According to r2SCAN, ZnK2O2 (space group I4/mmm) has a net spin moment of 0.00 Bohr magnetons per atom.
At the r²SCAN+D4 level, Nb2SeSCl2 (space group P3m1) shows a net spin moment of 0.00 Bohr magnetons per atom.
At the r²SCAN+rVV10 level, Li2Cu3Si (space group R-3m) shows a volume of 13.1 A^3/atom.
At the PBE level, Li2PdPt (space group P-6m2) shows a volume of 14.0 A^3/atom.
At the WC level, a Nb substitutional on Mo in a sheet of MoSe2 (dopant: Nb, 25%) shows a WF of 5.47 eV.
According to PBE, RbAs (space group P212121) has a volume of 36.5 A^3/atom. In the lab, it shows a volume of 34.27 Å³/atom (diffraction).
At the r²SCAN+D4 level, P2O2F4 (space group P1) shows a formation energy per atom of -2.42 eV per atom.
At the r²SCAN+rVV10 level, Tl3MoO4(HTeO3)·2H2O (space group P1) shows a formation energy per atom of -1.24 eV per atom.